Al1 Co1 Si1 (No. 11) / PBEsol+DMFT at 600 K with a fixed double counting / spectral weight on magnetic ions normalised to the total at the poorer edge of the DMFT energy gap, assigned 0 if there is no gap or a broad band sets it: 0.00 % / electronic heat capacity coefficient by DMFT: 4.23 mJ/(mol K²)
Ni3Ir13 (Amm2) / PBEsol+DMFT at 600 K with a fixed double counting / spectral weight on magnetic ions normalised to the total at the poorer edge of the DMFT energy gap, assigned 0 if there is no gap or a broad band sets it: 0.00 % / electronic heat capacity coefficient by DMFT: 46.7 mJ/(mol K²)
Ti1 V1 (No. 221), double counting: fixed, bands: pbesol, kelvin: 600 / PBEsol+DMFT at 600 K with a fixed double counting / spectral weight on magnetic ions normalised to the total at the poorer edge of the DMFT energy gap, assigned 0 if there is no gap or a broad band sets it: 0.00 % / electronic heat capacity coefficient by DMFT: 26.2 mJ/(mol K²); vs observed: Ti0.5V0.5 (alloy, bcc, Im-3m): Sommerfeld coefficient = 10.5 mJ/(mol K²)
1T-VSe2 / PBEsol+DMFT at 600 K with a fixed double counting / spectral weight on magnetic ions normalised to the total at the poorer edge of the DMFT energy gap, assigned 0 if there is no gap or a broad band sets it: 0.00 % / electronic heat capacity coefficient by DMFT: 12.27 mJ/(mol K²)
NdNiC2 (Amm2) / PBEsol+DMFT at 600 K with a fixed double counting (remark: 4f levels left out) / spectral weight on magnetic ions normalised to the total at the poorer edge of the DMFT energy gap, assigned 0 if there is no gap or a broad band sets it: 0.00 % / electronic heat capacity coefficient by DMFT: 4.84 mJ/(mol K²)
V2MnB2 (P4/mbm), double counting: fixed, bands: r2scan, kelvin: 600 / r2SCAN+DMFT at 600 K with a fixed double counting / spectral weight on magnetic ions normalised to the total at the poorer edge of the DMFT energy gap, assigned 0 if there is no gap or a broad band sets it: 0.00 % / electronic heat capacity coefficient by DMFT: 8.5 mJ/(mol K²)
SmVSb3 (Pbcm) / r2SCAN+DMFT at 600 K with a fixed double counting (remark: 4f levels left out) / spectral weight on magnetic ions normalised to the total at the poorer edge of the DMFT energy gap, assigned 0 if there is no gap or a broad band sets it: 0.00 % / electronic heat capacity coefficient by DMFT: 22.85 mJ/(mol K²)
Ta3SiC (Cmcm) / r2SCAN+DMFT at 600 K with a fixed double counting / spectral weight on magnetic ions normalised to the total at the poorer edge of the DMFT energy gap, assigned 0 if there is no gap or a broad band sets it: 0.00 % / electronic heat capacity coefficient by DMFT: 5.15 mJ/(mol K²)
Mn2Fe3Al4 (C2/m), double counting: fixed, bands: r2scan, kelvin: 600 / r2SCAN+DMFT at 600 K with a fixed double counting / spectral weight on magnetic ions normalised to the total at the poorer edge of the DMFT energy gap, assigned 0 if there is no gap or a broad band sets it: 0.00 % / electronic heat capacity coefficient by DMFT: 46.53 mJ/(mol K²)
Ni5 Pd12 Zn1 (No. 65) / PBEsol+DMFT at 600 K with a fixed double counting / spectral weight on magnetic ions normalised to the total at the poorer edge of the DMFT energy gap, assigned 0 if there is no gap or a broad band sets it: 0.00 % / electronic heat capacity coefficient by DMFT: 162 mJ/(mol K²)
Co1 In5 Tm1 (No. 123) / PBEsol+DMFT at 600 K with a fixed double counting (remark: 4f levels left out) / spectral weight on magnetic ions normalised to the total at the poorer edge of the DMFT energy gap, assigned 0 if there is no gap or a broad band sets it: 0.00 % / electronic heat capacity coefficient by DMFT: 6.79 mJ/(mol K²)
Al5 Mn8 V11 (No. 65), double counting: fixed, bands: r2scan, kelvin: 600 / r2SCAN+DMFT at 600 K with a fixed double counting / spectral weight on magnetic ions normalised to the total at the poorer edge of the DMFT energy gap, assigned 0 if there is no gap or a broad band sets it: 0.00 % / electronic heat capacity coefficient by DMFT: 216 mJ/(mol K²)
Mn3 N1 Ti3 (No. 227), double counting: fixed, bands: pbesol, kelvin: 600 / PBEsol+DMFT at 600 K with a fixed double counting / spectral weight on magnetic ions normalised to the total at the poorer edge of the DMFT energy gap, assigned 0 if there is no gap or a broad band sets it: 0.00 % / electronic heat capacity coefficient by DMFT: 18.9 mJ/(mol K²)
ZrTi5V2Mn4C2 (I-4m2), double counting: fixed, bands: pbesol, kelvin: 600 / PBEsol+DMFT at 600 K with a fixed double counting / spectral weight on magnetic ions normalised to the total at the poorer edge of the DMFT energy gap, assigned 0 if there is no gap or a broad band sets it: 0.00 % / electronic heat capacity coefficient by DMFT: 69 mJ/(mol K²)
Al8 Fe4 Hf1 (No. 139), double counting: fixed, bands: r2scan, kelvin: 600 / r2SCAN+DMFT at 600 K with a fixed double counting / spectral weight on magnetic ions normalised to the total at the poorer edge of the DMFT energy gap, assigned 0 if there is no gap or a broad band sets it: 0.00 % / electronic heat capacity coefficient by DMFT: 131 mJ/(mol K²)
Ga2 In1 Mn1 Ti4 (No. 123), double counting: fixed, bands: r2scan, kelvin: 600 / r2SCAN+DMFT at 600 K with a fixed double counting / spectral weight on magnetic ions normalised to the total at the poorer edge of the DMFT energy gap, assigned 0 if there is no gap or a broad band sets it: 0.00 % / electronic heat capacity coefficient by DMFT: 36.8 mJ/(mol K²)
MgCrSi (P4/nmm), double counting: fixed, bands: r2scan, kelvin: 600 / r2SCAN+DMFT at 600 K with a fixed double counting / spectral weight on magnetic ions normalised to the total at the poorer edge of the DMFT energy gap, assigned 0 if there is no gap or a broad band sets it: 0.00 % / electronic heat capacity coefficient by DMFT: 12.9 mJ/(mol K²)
Al5 Ni2 (No. 15) / r2SCAN+DMFT at 600 K with a fixed double counting / spectral weight on magnetic ions normalised to the total at the poorer edge of the DMFT energy gap, assigned 0 if there is no gap or a broad band sets it: 0.00 % / electronic heat capacity coefficient by DMFT: 4.2 mJ/(mol K²)
Ba1 Na1 O5 V2 (No. 123), double counting: following, bands: pbesol, kelvin: 600 / PBEsol+DMFT at 600 K / spectral weight on magnetic ions normalised to the total at the poorer edge of the DMFT energy gap, assigned 0 if there is no gap or a broad band sets it: 0.00 % / electronic heat capacity coefficient by DMFT: 28.8 mJ/(mol K²)
Ti6InSb (Amm2), double counting: fixed, bands: r2scan, kelvin: 600 / r2SCAN+DMFT at 600 K with a fixed double counting / spectral weight on magnetic ions normalised to the total at the poorer edge of the DMFT energy gap, assigned 0 if there is no gap or a broad band sets it: 0.00 % / electronic heat capacity coefficient by DMFT: 21.04 mJ/(mol K²)
C1 Fe2 Mn1 V3 (No. 227), double counting: fixed, bands: pbesol, kelvin: 600 / PBEsol+DMFT at 600 K with a fixed double counting / spectral weight on magnetic ions normalised to the total at the poorer edge of the DMFT energy gap, assigned 0 if there is no gap or a broad band sets it: 0.00 % / electronic heat capacity coefficient by DMFT: 17.5 mJ/(mol K²)
Te6 Ti5 (No. 12), double counting: fixed, bands: r2scan, kelvin: 600 / r2SCAN+DMFT at 600 K with a fixed double counting / spectral weight on magnetic ions normalised to the total at the poorer edge of the DMFT energy gap, assigned 0 if there is no gap or a broad band sets it: 0.00 % / electronic heat capacity coefficient by DMFT: 60 mJ/(mol K²)
Fe1 Nb4 P1 (No. 97), double counting: fixed, bands: pbesol, kelvin: 600 / PBEsol+DMFT at 600 K with a fixed double counting / spectral weight on magnetic ions normalised to the total at the poorer edge of the DMFT energy gap, assigned 0 if there is no gap or a broad band sets it: 0.00 % / electronic heat capacity coefficient by DMFT: 18.48 mJ/(mol K²)
C3 Nb1 Ti5 (No. 12), double counting: fixed, bands: r2scan, kelvin: 600 / r2SCAN+DMFT at 600 K with a fixed double counting / spectral weight on magnetic ions normalised to the total at the poorer edge of the DMFT energy gap, assigned 0 if there is no gap or a broad band sets it: 0.00 % / electronic heat capacity coefficient by DMFT: 15.48 mJ/(mol K²)
TlNi2Te3 (P-3m1) / PBEsol+DMFT at 600 K with a fixed double counting / spectral weight on magnetic ions normalised to the total at the poorer edge of the DMFT energy gap, assigned 0 if there is no gap or a broad band sets it: 0.00 % / electronic heat capacity coefficient by DMFT: 4.8 mJ/(mol K²)
N1 Si1 V3 (No. 63) / r2SCAN+DMFT at 600 K with a fixed double counting / spectral weight on magnetic ions normalised to the total at the poorer edge of the DMFT energy gap, assigned 0 if there is no gap or a broad band sets it: 0.00 % / electronic heat capacity coefficient by DMFT: 8.25 mJ/(mol K²)
Sn1 Ti4 (No. 11), double counting: fixed, bands: pbesol, kelvin: 600 / PBEsol+DMFT at 600 K with a fixed double counting / spectral weight on magnetic ions normalised to the total at the poorer edge of the DMFT energy gap, assigned 0 if there is no gap or a broad band sets it: 0.00 % / electronic heat capacity coefficient by DMFT: 26.65 mJ/(mol K²)
As3 Si3 Ti10 (No. 189) / r2SCAN+DMFT at 600 K with a fixed double counting / spectral weight on magnetic ions normalised to the total at the poorer edge of the DMFT energy gap, assigned 0 if there is no gap or a broad band sets it: 0.00 % / electronic heat capacity coefficient by DMFT: 27.4 mJ/(mol K²)
La5Ir2 (C2/c) / PBEsol+DMFT at 600 K with a fixed double counting / spectral weight on magnetic ions normalised to the total at the poorer edge of the DMFT energy gap, assigned 0 if there is no gap or a broad band sets it: 0.00 % / electronic heat capacity coefficient by DMFT: 18.27 mJ/(mol K²)
Fe4 Sb4 Ti3 V1 (No. 121) / PBEsol+DMFT at 600 K with a fixed double counting / spectral weight on magnetic ions normalised to the total at the poorer edge of the DMFT energy gap, assigned 0 if there is no gap or a broad band sets it: 0.00 % / electronic heat capacity coefficient by DMFT: 95 mJ/(mol K²)
2H-NbSe2 (P63/mmc) / PBEsol+DMFT at 600 K with a fixed double counting / spectral weight on magnetic ions normalised to the total at the poorer edge of the DMFT energy gap, assigned 0 if there is no gap or a broad band sets it: 0.00 % / electronic heat capacity coefficient by DMFT: 8.52 mJ/(mol K²); vs observed: Sommerfeld coefficient = 19.08 mJ/(mol K²) (from 0.6 to 10 K, by relaxation calorimetry, on a single crystal)
B1 Co1 Fe1 (No. 69) / PBEsol+DMFT at 600 K with a fixed double counting / spectral weight on magnetic ions normalised to the total at the poorer edge of the DMFT energy gap, assigned 0 if there is no gap or a broad band sets it: 0.00 % / electronic heat capacity coefficient by DMFT: 39.96 mJ/(mol K²)